First-principles data

Task: estimate the PBEsol+DMFT at 600 K, paramagnetic result for MoO3Tl (P4mm) (double counting: following, kelvin: 600).
Answer: DMFT spectral gap in the paramagnetic state 0.0 eV, DFT+DMFT mass enhancement factor 2.8, Sommerfeld coefficient γ per formula unit from DMFT 15.5 mJ/(mol K²), maximum single-axis long-lived local moment of the paramagnetic phase from DMFT 0.6 μ_B and maximum instantaneous local moment along a single axis (DMFT) 1.61 μ_B

Task: estimate the PBEsol+DMFT at 600 K, paramagnetic result for cubic lanthanum titanium trioxide (double counting: following, kelvin: 600).
Answer: DMFT spectral gap in the paramagnetic state 0.0 eV, DFT+DMFT mass enhancement factor 1.4, Sommerfeld coefficient γ per formula unit from DMFT 7.5 mJ/(mol K²), maximum single-axis long-lived local moment of the paramagnetic phase from DMFT 0.2 μ_B and maximum instantaneous local moment along a single axis (DMFT) 1.31 μ_B
As measured, LaTiO3 (Pnma) has a band gap of 0.1 eV (300 K, optical conductivity).

Task: estimate the PBEsol+DMFT at 600 K with a fixed double counting, paramagnetic result for CdCo4SnTi2 (R-3m) (double counting: fixed, kelvin: 600).
Answer: DMFT spectral gap in the paramagnetic state 0.0 eV, DFT+DMFT mass enhancement factor 1.8, Sommerfeld coefficient γ per formula unit from DMFT 51.6 mJ/(mol K²), maximum single-axis long-lived local moment of the paramagnetic phase from DMFT 0.5 μ_B and maximum instantaneous local moment along a single axis (DMFT) 1.61 μ_B

Task: estimate the PBEsol+DMFT at 600 K, paramagnetic result for KFeO2 (potassium ferrite) (Pna2_1) (double counting: following, kelvin: 600).
Answer: DMFT spectral gap in the paramagnetic state 4.0 eV, maximum single-axis long-lived local moment of the paramagnetic phase from DMFT 4.6 μ_B and maximum instantaneous local moment along a single axis (DMFT) 4.68 μ_B

Task: estimate the PBEsol+DMFT at 600 K with a fixed double counting, paramagnetic result for Co3Ru (P6_3/mmc) (double counting: fixed, kelvin: 600).
Answer: DMFT spectral gap in the paramagnetic state 0.0 eV, DFT+DMFT mass enhancement factor 1.8, Sommerfeld coefficient γ per formula unit from DMFT 45.0 mJ/(mol K²), maximum single-axis long-lived local moment of the paramagnetic phase from DMFT 0.6 μ_B and maximum instantaneous local moment along a single axis (DMFT) 1.59 μ_B

Task: estimate the PBEsol+DMFT at 600 K with U = 7.8 eV and a fixed double counting, paramagnetic result for Ni9Sn (P4/mmm) (u: 7.8, double counting: fixed, kelvin: 600).
Answer: DMFT spectral gap in the paramagnetic state 0.0 eV, DFT+DMFT mass enhancement factor 2.0, Sommerfeld coefficient γ per formula unit from DMFT 128.7 mJ/(mol K²), maximum single-axis long-lived local moment of the paramagnetic phase from DMFT 0.3 μ_B and maximum instantaneous local moment along a single axis (DMFT) 1.05 μ_B

Q: What does PBEsol+DMFT at 300 K with a fixed double counting, paramagnetic give for NiS8Zr4 (P3m1) (double counting: fixed, kelvin: 300)?
A: The DMFT spectral gap in the paramagnetic state is 0.0 eV, the DFT+DMFT mass enhancement factor is 2.9, the Sommerfeld coefficient γ per formula unit from DMFT is 13.3 mJ/(mol K²), the maximum single-axis long-lived local moment of the paramagnetic phase from DMFT is 0.5 μ_B and the maximum instantaneous local moment along a single axis (DMFT) is 1.04 μ_B.

Task: estimate the PBEsol+DMFT at 600 K with a fixed double counting, paramagnetic result for CoRh2Sn (I4/mmm) (double counting: fixed, kelvin: 600).
Answer: DMFT spectral gap in the paramagnetic state 0.0 eV, maximum single-axis long-lived local moment of the paramagnetic phase from DMFT 1.9 μ_B and maximum instantaneous local moment along a single axis (DMFT) 2.03 μ_B

Task: estimate the PBEsol+DMFT at 600 K with a fixed double counting, paramagnetic result for CoNi2Y (R-3m) (double counting: fixed, kelvin: 600).
Answer: DMFT spectral gap in the paramagnetic state 0.0 eV, DFT+DMFT mass enhancement factor 2.0, Sommerfeld coefficient γ per formula unit from DMFT 39.6 mJ/(mol K²), maximum single-axis long-lived local moment of the paramagnetic phase from DMFT 0.8 μ_B and maximum instantaneous local moment along a single axis (DMFT) 1.56 μ_B

Q: What does PBEsol+DMFT at 600 K with a fixed double counting, paramagnetic give for BaNi2S2 (I4/mmm) (double counting: fixed, kelvin: 600)?
A: The DMFT spectral gap in the paramagnetic state is 0.0 eV, the maximum single-axis long-lived local moment of the paramagnetic phase from DMFT is 0.8 μ_B and the maximum instantaneous local moment along a single axis (DMFT) is 1.03 μ_B.

Q: What does PBEsol+DMFT at 600 K, paramagnetic give for Sr2CrTcO6 (I4/m) (double counting: following, kelvin: 600)?
A: The DMFT spectral gap in the paramagnetic state is 0.0 eV, the maximum single-axis long-lived local moment of the paramagnetic phase from DMFT is 2.7 μ_B and the maximum instantaneous local moment along a single axis (DMFT) is 2.90 μ_B.

Q: What does PBEsol+DMFT at 600 K with U = 7.3 eV, J = 0.96 eV and a fixed double counting, paramagnetic give for NiAs-type VP (P63/mmc) (u: 7.3, j: 0.96, double counting: fixed, kelvin: 600)?
A: The DMFT spectral gap in the paramagnetic state is 0.0 eV, the DFT+DMFT mass enhancement factor is 2.6, the Sommerfeld coefficient γ per formula unit from DMFT is 9.5 mJ/(mol K²), the maximum single-axis long-lived local moment of the paramagnetic phase from DMFT is 1.0 μ_B and the maximum instantaneous local moment along a single axis (DMFT) is 2.26 μ_B.